Calculations on KMnCl3·2H2O in P-1, No. 2 with r²SCAN+U yield a magnetisation of 0.33 T. With r²SCAN, we obtain for SrCuScSe2S in Cmcm (at 300 K) a median free path (heat carriers) of 20 nm, a median speed (heat carriers) of 2.3 km/s and a median lifetime (heat carriers) of 8.8 ps. Calculations on the (100) surface of In2Ga2AlSb5 in I-4m2, No. 119 (8.9 Å film) with r²SCAN yield a surface electron affinity of 3.93 eV. Calculations on Cu2CdGeSe2S2 in C2, No. 5 with HSE06 yield a calculated least direct gap of 1.20 eV and a calculated band gap with spin-orbit coupling of 1.19 eV. With r²SCAN+U, we obtain for tungsten dioxide in P21/c, No. 14 a shear modulus of 79 GPa and a Young's modulus of 201 GPa. Calculations on NiPd3Sb8 in R-3 with r²SCAN yield a states at Fermi level with spin-orbit coupling of 0.29 per eV per atom. Calculations on a neutral aluminum-on-copper antisite in LiCuAl2Se4 in I-4, No. 82 (64-atom cell, from the pure elements) with PBEsol yield a defect formation energy of 2.25 eV. With HSE06, we obtain for TaNi in P4/mmm, No. 123 a density of states within about 0.2 eV of the Fermi level of 0.675 states/eV per atom and a mean Fermi velocity of 5.793 10⁵ m/s. With rSCAN, we obtain for chalcopyrite MgSiP2 in I-42d a calculated band gap of 1.62 eV. When it is measured, the band gap is 2.34 eV (chalcopyrite, UV-vis-NIR transmittance). Calculations on TiCu2Ga in F-43m, No. 216 with r²SCAN (remark: without LO-TO splitting) yield a top optical phonon of 281 cm⁻¹. Calculations on ZrCoPtIn in F-43m, No. 216 with r²SCAN yield a mean Bader basin volume (Zr) of 13.3 Å³, a mean Bader basin volume (Co) of 14.9 Å³, a mean Bader basin volume (Pt) of 23.3 Å³ and a mean Bader basin volume (In) of 16.7 Å³. With r²SCAN with HSE06 band edges, we obtain for a sodium vacancy in NaCuZrS3 in Cmcm, No. 63 (in the growth that favours it most) a formation energy with Fermi level in mid gap of 0.06 eV. With r²SCAN+rVV10, we obtain for R-3c AlF3(0001) on a P63/mmc GaS(0001) substrate a work of separation of 0.15 J/m², a shortest distance across of 3.01 Å and an interface dipole of 0.02 eV. With r²SCAN, we obtain for Sc6CoAs2 in P-62m a volume of 19.7 Å³ per atom. Calculations on Ba3UZr2O9 in P-3m1, No. 164 with r²SCAN+U yield an energy above hull of 20 meV/atom and a density of 6.84 g/cm³. With HSE06+SOC, we obtain for positive charge carriers (holes) in Ag2Bi2O2SeS in P4mm, No. 99 a highest power factor over relaxation time (with a coefficient of at least 100 microvolt per K, 300 K) of 17 ×10¹⁰ W/(m K² s). Calculations on C8H6F3NO in P-1 with HSE06+D3(BJ) yield a calculated smallest direct gap of 4.751 eV. With r²SCAN, we obtain for the 119Sn Mössbauer spectrum of Rh2SnSb in Pmc21 an isomer shift against CaSnO3 or SnO2 (Sn) of 1.74 mm/s, a quadrupole splitting (Sn) of -0.90 mm/s, a field gradient Vzz (Sn) of 9.97 ×10²¹ V/m² and a field gradient's asymmetry (Sn) of 0.76. Calculations on the nitrogen–aluminum complex (N_{O}–Al_{Sn}) in cassiterite (tin dioxide) with PBE0 (remark: Al_Sn–N_O(+3) has rearranged away from the named sites; N_O(+4) may not be converged; the host may rearrange around N_O(+4)) yield a binding energy (positive if they attract) (Al_Sn(-1) + N_O(+4) → Al_Sn–N_O(+3)) of 4.01 eV. Calculations on TeO3 in C2/m (at 300 K) with r²SCAN+rVV10 yield a lattice thermal conductivity (a) of 56 W/(m K), a lattice thermal conductivity (b) of 54 W/(m K) and a lattice thermal conductivity (c) of 10 W/(m K). Calculations on CaYPd in I4mm, No. 107 with r²SCAN yield a width of hyperbolic range of 0.00 eV and a mean interband ε2 from 800 to 2500 nm of 25. With r²SCAN, we obtain for Y2ScCu in P4mm, No. 99 a field gradient Vzz (Sc) of 2.19 ×10²¹ V/m², a field gradient's asymmetry (Sc) of 0.00, a quadrupole coupling size (Sc) of 11.6 MHz, a highest NQR line (Sc) of 2.49 MHz, a field gradient Vzz (Cu) of -0.23 ×10²¹ V/m² and a field gradient's asymmetry (Cu) of 0.00. With r²SCAN, we obtain for the (100) surface of CeCoIn5 in P4/mmm, No. 123 (terminated by a half layer of In, with CeCoIn2 beneath) a moment within spheres of topmost atoms (Ce) of 1.07 μB and a moment within spheres of topmost atoms (Co) of 1.26 μB. Calculations on magnesium antimonate in P-31m, No. 162 with PBEsol yield a bulk modulus of 123 GPa. With PBEsol, we obtain for OsTlBr6 in R-3m, No. 166 (+1.5% uniaxial strain along [11-20], other dimensions held) (remark: doubtful) a mean electron mass of 1.09 electron masses. With r²SCAN+rVV10, we obtain for TlAgTiBr6 in P312, No. 149 a quadrupole coupling size (Ti) of 0.748 MHz, a highest NQR line (Ti) of 0.160 MHz, a field gradient Vzz (Br) of 18.0 ×10²¹ V/m², a field gradient's asymmetry (Br) of 0.51, a quadrupole coupling size (Br) of 134 MHz and a highest NQR line (Br) of 69.9 MHz. With r²SCAN+rVV10, we obtain for a-Si–B (89 at.% Si and 11 at.% B, ρ = 2.244 g/cm³) (remark: a learned potential made the glass) a pressure of -2.0 GPa. With HSE06, we obtain for YGaTeO6 in P-31c, No. 163 a net moment of 0.00 μB per atom. With MACE-MPA-0 (machine-learned potential), we obtain for SrSeO4 in P21/c an energy of formation of -1.87 eV per atom. When it is measured, the formation enthalpy is -1143 kJ/mol, or -1.974 eV/atom (298 K). Calculations on Mn4CoRh7Al4 in P-43m, No. 215 with r²SCAN yield a net moment of 1.06 μB per atom. Calculations on electron transport in BaGe7P12 in R-3, No. 148 with r²SCAN+SOC (remark: The undoped crystal's own electrons and holes change the coefficient by 10 μV/K or more up to 10¹⁸ per cm³ at 900 K, and the second set's often at heavier doping and lower temperature too. Those values hang on the gap, and on giving electrons and holes the same relaxation time. r2SCAN usually makes a gap too narrow. HSE06 gives these bands a gap of 1.62 eV) yield a Seebeck coefficient at 900 K (doping 1e+18 per cm³) of -698 μV/K, a Seebeck coefficient at 900 K (doping 1e+19 per cm³) of -543 μV/K, a Seebeck coefficient at 900 K (doping 1e+20 per cm³) of -345 μV/K and a Seebeck coefficient at 900 K (doping 1e+21 per cm³) of -147 μV/K. Calculations on positive charge carriers (holes) in Ba2MgO3 in C2/c, No. 15 with r²SCAN+SOC yield a Seebeck coefficient at 300 K (doping 1e+18 per cm³) of 695 μV/K, a Seebeck coefficient at 300 K (doping 1e+19 per cm³) of 497 μV/K, a Seebeck coefficient at 300 K (doping 1e+20 per cm³) of 303 μV/K and a Seebeck coefficient at 300 K (doping 1e+21 per cm³) of 131 μV/K.